Task: estimate the r2SCAN+rVV10 result for Ga₂RuO₇ (P1̄, triclinic).
Answer: volumetric mass density 4.75 g/cm³, energy above the convex hull of competing phases 96 meV atom⁻¹ and energy of cohesion 4.63 eV atom⁻¹

Q: What does r2SCAN meta-GGA give for Nb2SnB3 (Immm)?
A: The volumetric mass density is 7.08 g/cm³, the energy above the convex hull of competing phases is 51 meV atom⁻¹, the energy of cohesion is 6.41 eV atom⁻¹ and the density of states at the Fermi energy is 0.32 per eV per atom.

Q: What does r2SCAN meta-GGA give for melt-quenched amorphous Ni₇W₃ (remark: a learned potential made the glass)?
A: The gravimetric density is 13.133 g/cm³ and the ΔEf is 0.134 eV atom⁻¹.

Task: estimate the r2SCAN meta-GGA result for La3Al8C8 (P-3m1).
Answer: volumetric mass density 4.42 g/cm³, energy above the convex hull of competing phases 86 meV atom⁻¹, energy of cohesion 5.57 eV atom⁻¹ and density of states at the Fermi energy 0.19 per eV per atom

Q: What does r2SCAN meta-GGA give for Ag2HgSiSeS3 (Cm)?
A: The volumetric mass density is 5.57 g/cm³, the energy above the convex hull of competing phases is 29 meV atom⁻¹ and the energy of cohesion is 3.16 eV atom⁻¹.

Task: estimate the r2SCAN meta-GGA result for YScO₃ (Ibca, orthorhombic).
Answer: volumetric mass density 4.51 g/cm³, energy above the convex hull of competing phases 38 meV atom⁻¹ and energy of cohesion 7.16 eV atom⁻¹
Experiment gives YScO3 (perovskite, Pnma) a density of 4.931 g/cm³ (from unit-cell volume).

Task: estimate the r2SCAN meta-GGA result for Cr₂GaN (R3m, rhombohedral).
Answer: volumetric mass density 6.671 g/cm³, average nearest-neighbour interatomic distance 2.177 Å, cell parameter a 2.899 Å, c-axis lattice parameter 19.25 Å and shortest interatomic distance involving Ga 2.660 Å
In experiments on Cr2GaN (P63/mmc), the density is 6.82 g/cm³ (theoretical density from lattice parameters).

Task: estimate the DFT (PBEsol) result for MnFe₂Al₃ (P2/m, monoclinic).
Answer: volumetric mass density 5.774 g/cm³, average nearest-neighbour interatomic distance 2.461 Å and average nearest-neighbor distance around Mn (CN = 14) 2.663 Å

Task: estimate the r2SCAN meta-GGA result for MnAl2Sn (P-1).
Answer: volumetric mass density 4.81 g/cm³, energy above the convex hull of competing phases 48 meV atom⁻¹, energy of cohesion 3.57 eV atom⁻¹ and density of states at the Fermi energy 0.29 per eV per atom

Task: estimate the r2SCAN meta-GGA result for SrCu3SbO5 (C2/m).
Answer: volumetric mass density 5.41 g/cm³, energy above the convex hull of competing phases 135 meV atom⁻¹ and energy of cohesion 4.40 eV atom⁻¹

Q: What does HSE06 hybrid DFT give for CuZn₂AlS₄ (I4̄, tetragonal)?
A: The volumetric mass density is 3.759 g/cm³, the average nearest-neighbour interatomic distance is 2.295 Å, the cell parameter a is 5.362 Å, the c-axis lattice parameter is 10.74 Å and the average distance from the Zn site to its 4 nearest neighbors is 2.350 Å.

Task: estimate the r2SCAN+rVV10 result for amorphous Ge22As20Se29Te29 (remark: a learned potential made the glass).
Answer: gravimetric density 4.825 g/cm³, elastic modulus 18.248 GPa, average coordination number 2.640, mean bond distance 2.517 Å and ΔEf -0.028 eV atom⁻¹

Q: What does r2SCAN+U give for Li₅Mn₉TiO₂₀ (P1̄, triclinic)?
A: The volumetric mass density is 4.18 g/cm³ and the energy above the convex hull of competing phases is 9 meV atom⁻¹.

Q: What does r2SCANh give for NbO₂ (C2/m, monoclinic)?
A: The volumetric mass density is 4.63 g/cm³ and the energy above the convex hull of competing phases is 122 meV atom⁻¹.
In the lab, NbO2 (I41/a) shows a density of 5.9 g/cm³ (X-ray).

Q: What does r2SCAN meta-GGA give for Ba₃Ti₂O₇ (Fmm2, orthorhombic)?
A: The volumetric mass density is 5.96 g/cm³, the energy above the convex hull of competing phases is 5 meV atom⁻¹ and the energy of cohesion is 6.28 eV atom⁻¹.

Task: estimate the r2SCAN meta-GGA result for LaNi₃Rh₂ (Cmmm, orthorhombic).
Answer: volumetric mass density 9.45 g/cm³, energy above the convex hull of competing phases 36 meV atom⁻¹, energy of cohesion 5.12 eV atom⁻¹ and density of states at the Fermi energy 1.00 per eV per atom

Q: What does r2SCAN+rVV10 give for ZrNbO4F (P2221)?
A: The volumetric mass density is 4.79 g/cm³, the energy above the convex hull of competing phases is 48 meV atom⁻¹ and the energy of cohesion is 6.92 eV atom⁻¹.

Task: estimate the rev-vdW-DF2 result for In2Zn2O5 (P-3m1).
Answer: volumetric mass density 6.702 g/cm³, average nearest-neighbour interatomic distance 2.144 Å, cell parameter a 3.248 Å and average distance from the In site to its 3 nearest neighbors 2.063 Å

Q: What does r2SCAN+rVV10 give for Zn3O2Te (P1)?
A: The volumetric mass density is 5.72 g/cm³, the energy above the convex hull of competing phases is 55 meV atom⁻¹ and the energy of cohesion is 3.44 eV atom⁻¹.

Q: What does r2SCAN meta-GGA give for YbNi₂AsP (Fmm2, orthorhombic)?
A: The volumetric mass density is 8.903 g/cm³, the average nearest-neighbour interatomic distance is 2.413 Å, the average nearest-neighbor distance around P (CN = 5) is 2.275 Å and the average nearest-neighbor distance around As (CN = 5) is 2.372 Å.

Q: What does a learned potential give for glassy Si–Mg–O–N (31.6 at.% Si, 5.6 at.% Mg, 50.9 at.% O and 11.9 at.% N)?
A: The specific mass is 2.497 g/cm³, the number density n is 75.027 atoms/nm³ and the mean cation co-ordination number is 4.091.

Task: estimate the r2SCAN+rVV10 result for Ba₂RhAs (Amm2, orthorhombic).
Answer: volumetric mass density 6.30 g/cm³

Task: estimate the r2SCAN+rVV10 result for Ag₂BeSnTe₄ (I4̄, tetragonal).
Answer: volumetric mass density 5.93 g/cm³, energy above the convex hull of competing phases 21 meV atom⁻¹ and energy of cohesion 3.15 eV atom⁻¹

Q: What does r2SCAN+rVV10 give for glassy Hf–Al–Ti–Nb–O (10.2 at.% Hf, 9.8 at.% Al, 7.5 at.% Ti, 6.4 at.% Nb and 66.1 at.% O) (remark: a learned potential made the glass)?
A: The gravimetric density is 5.715 g/cm³, the elastic modulus is 124.640 GPa, the mean number of nearest neighbours around a cation is 5.595, the mean bond distance is 1.973 Å and the ΔEf is -3.305 eV atom⁻¹.

Task: estimate the r2SCAN meta-GGA result for K₂ZnSe₂ (Ibam, orthorhombic).
Answer: volumetric mass density 3.405 g/cm³, average nearest-neighbour interatomic distance 2.828 Å, cell parameter a 6.915 Å, unit-cell parameter b 13.19 Å, c-axis lattice parameter 6.450 Å and average distance from the Zn site to its 4 nearest neighbors 2.496 Å
In experiments on it, a = 6.928 Å (powder XRD, on the paper's own axes).

Task: estimate the r2SCAN meta-GGA result for Hf₅Rh₃ (P6₃/mcm, hexagonal).
Answer: volumetric mass density 13.34 g/cm³, energy above the convex hull of competing phases 42 meV atom⁻¹, energy of cohesion 6.69 eV atom⁻¹ and density of states at the Fermi energy 0.88 per eV per atom

Q: What does r2SCAN meta-GGA give for Mn₂CoGe (F4̄3m, cubic) (-1% biaxial strain parallel to (001)) (remark: doubtful: the run may have ended in a false, metastable or unconverged electronic or spin state)?
A: The volumetric mass density is 7.612 g/cm³, the average nearest-neighbour interatomic distance is 2.577 Å and the relative change in the (001) interplanar spacing is 2.000 %.

Task: estimate the r2SCAN+rVV10 result for glassy Si–Ti–Al–Zn–O (18.8 at.% Si, 7.8 at.% Ti, 5 at.% Al, 3.9 at.% Zn and 64.5 at.% O) (remark: a learned potential made the glass).
Answer: gravimetric density 2.950 g/cm³, elastic modulus 78.9 GPa, mean number of nearest neighbours around a cation 4.24, mean bond distance 1.745 Å and ΔEf -2.94 eV atom⁻¹

Task: estimate the r2SCAN meta-GGA result for Cs2AuBi (P21/m).
Answer: volumetric mass density 6.09 g/cm³, energy above the convex hull of competing phases 19 meV atom⁻¹ and energy of cohesion 2.29 eV atom⁻¹

Task: estimate the r2SCAN+rVV10 result for glassy Sn–Si–In–O (22 at.% Sn, 8.5 at.% Si, 3.4 at.% In and 66.1 at.% O) (remark: a learned potential made the glass).
Answer: specific mass 5.57 g/cm³

Task: estimate the r2SCAN meta-GGA result for Cs₂S₂ (Immm, orthorhombic).
Answer: volumetric mass density 3.18 g/cm³, energy above the convex hull of competing phases -53 meV atom⁻¹ and energy of cohesion 2.95 eV atom⁻¹
Measurements on it find a density of 3.83 g/cm³.

Q: What does r2SCAN meta-GGA give for Sn₈Ge (P1, triclinic)?
A: The volumetric mass density is 5.19 g/cm³, the energy above the convex hull of competing phases is 65 meV atom⁻¹ and the energy of cohesion is 3.23 eV atom⁻¹.